Crystal; Symmetry; Case; Functional; Remark; net magnetic moment μ [μB/atom]; observed
B3 Co1 Hf1 Ta2; Cmcm; -; DFT-r2SCAN; -; 0.00; -
spinel V3O4; -; -; DFT-r2SCAN; the magnetic order is undecided; 0.00; -
Co1 Fe1 O4; Imm2; -; DFT-HSE06; -; 0.17; -
Ca1 F6 Zn2; P-31m; -; DFT-r2SCAN; -; 0.00; -
C3 Ga2 Li3; P-3m1; -; r2SCAN+rVV10; -; 0.00; -
Cu2 Hg3 P10; R3m; -; DFT-r2SCAN; -; 0.00; -
As2 I2 Rb5; Cmce; -; r2SCAN+rVV10; -; 0.11; -
La1 Si2 Y1; Amm2; -; DFT-r2SCAN; -; 0.00; -
B2 Mn5 Ti3; P4/mbm; -; DFT-r2SCAN; -; 0.83; -
Rh4Co2In2BC; I4/mmm; -; DFT-HSE06; -; 0.33; -
Al1 Cr4 Pd1 S8; F-43m; parallel spins; MVS; -; 0.79; -
Bi3 Po2 Sb1 Te4; R-3m; -; r2SCAN+rVV10; -; 0.00; -
cobalt; Fm-3m; -; DFT-r2SCAN; -; 1.84; saturation moment per atom = 1.7 μB (fcc, approximate value)
Al1 As1 Ca2 Fe1 O3; P4/nmm; -; DFT-r2SCAN; -; 0.00; -
Ba1 Fe2 N4 Ni2; P2_1/m; -; DFT-r2SCAN; the magnetic order is undecided; 0.07; -
Ti2FeCoRh2Al2; P-4m2; -; DFT-r2SCAN; -; 0.00; -
Fe2 Mn1 Si1; P4/mmm; -; optPBE-vdW; -; 1.49; Fe2 Mn1 Si1 (Fm-3m): saturation moment per atom = 0.65 μB (magnetization)